Computed values

compound, symmetry, experiment, method, remark, result
Ca3Mn2O7, "I4/mmm, #139", "Ca3Mn2O7 (Cmc21): band gap = 1.29 eV (polycrystal, 295 K, diffuse reflectance)", HSE, -, computed Eg^dir 2.37 eV
LaIr2O6, "P-31m, #162", -, HSE, -, computed Eg^dir 0.81 eV
Ni2Fe10O15(SeO3)2, P321, -, r²SCAN+U+rVV10, -, computed Eg^dir 2.47 eV
ordered AlAs0.5P0.5, "I-42d, #122", -, GW (G0W0 from r²SCAN), -, computed Eg^dir 2.52 eV; QP weight at the VBM 0.78; QP renormalization factor Z_CBM 0.80; computed band gap with SOC 2.47 eV; computed smallest same-k valence-to-conduction gap with SOC 2.47 eV
Tl2CeI4Br2, "C2/m, #12", -, r²SCAN+rVV10, -, computed Eg^dir 0.95 eV; computed band gap with SOC 0.87 eV
manganese(IV) fluoride, "Cmce, #64", -, HSE, -, computed Eg^dir 3.16 eV
chalcopyrite BeSnAs2, -, -, HSE, -, computed Eg^dir 1.51 eV; computed band gap with SOC 1.19 eV
aluminium thiophosphate, "I222, #23", -, HSE, -, computed Eg^dir 3.75 eV; computed band gap with SOC 3.55 eV
Tm6UO12, "R-3, #148", -, HSE, 4f levels left out, computed Eg^dir 3.77 eV; computed band gap with SOC 3.54 eV; computed smallest same-k valence-to-conduction gap with SOC 3.60 eV
PbAlCl5, C2/c, -, HSE, -, computed Eg^dir 4.07 eV; computed band gap with SOC 3.25 eV; computed smallest same-k valence-to-conduction gap with SOC 3.25 eV
Li2Ga2Nb2O9, "P-3c1, #165", -, HSE, -, computed Eg^dir 4.63 eV; computed band gap with SOC 4.48 eV; crystallographic density Dx 5.07 g/cm^3; energy above the lowest-energy combination of other phases 80 meV/atom
C16H12I2N4, "P2_1/c, #14", -, r²SCAN+rVV10, -, computed Eg^dir 1.49 eV; computed band gap with SOC 1.42 eV
Tl3TeCl, C2/m, -, HSE, -, computed Eg^dir 1.43 eV; computed band gap with SOC 1.17 eV; computed smallest same-k valence-to-conduction gap with SOC 1.21 eV
elemental phosphorus, "P2_1/m, #11", "P (black phosphorus, Cmce): band gap = 0.3 eV (direct); P (phase not stated): density = 1.8 g/cm³ (293 K, lower of two allotrope values)", HSE, -, computed Eg^dir 2.71 eV; crystallographic density Dx 1.99 g/cm^3
paraelectric hexagonal YGaO3, -, -, HSE, -, computed Eg^dir 4.68 eV; computed band gap with SOC 4.38 eV
Ba2V3(BF4)F18, "R3, #146", -, HSE, -, computed Eg^dir 4.56 eV; crystallographic density Dx 1.67 g/cm^3; energy above the lowest-energy combination of other phases 46 meV/atom
half-Heusler TiPtGe, -, -, HSE, -, computed Eg^dir 2.55 eV; computed band gap with SOC 1.52 eV; computed smallest same-k valence-to-conduction gap with SOC 2.44 eV
Cr2Ti4O11, "P-1, #2", -, HSE, -, computed Eg^dir 2.88 eV
TiOCl, Pmmn, "band gap = 2.0 eV (orthorhombic FeOCl type, optical spectroscopy), band gap = 1.8 eV", GW (G0W0 from r²SCAN), -, computed Eg^dir 1.83 eV; computed band gap with SOC 1.83 eV; QP weight at the VBM 0.68; QP renormalization factor Z_CBM 0.71
SrGdCuTe2Se, "Cmcm, #63", -, HSE, -, computed Eg^dir 1.65 eV; computed band gap with SOC 1.06 eV
C12H12ClN3O5, "P-1, #2", -, HSE, -, computed Eg^dir 2.83 eV; computed band gap with SOC 2.80 eV
Tl2HgO2, "C2/m, #12", -, r²SCANh, -, computed Eg^dir 2.24 eV; computed band gap with SOC 1.89 eV; crystallographic density Dx 9.19 g/cm^3; energy above the lowest-energy combination of other phases 83 meV/atom
Cs2Gd2TeS3, P3m1, -, HSE, -, computed Eg^dir 1.67 eV; computed band gap with SOC 1.45 eV
CdAlSbPo, R3m, -, HSE, -, computed Eg^dir 0.89 eV; computed band gap with SOC 0.14 eV; computed smallest same-k valence-to-conduction gap with SOC 0.14 eV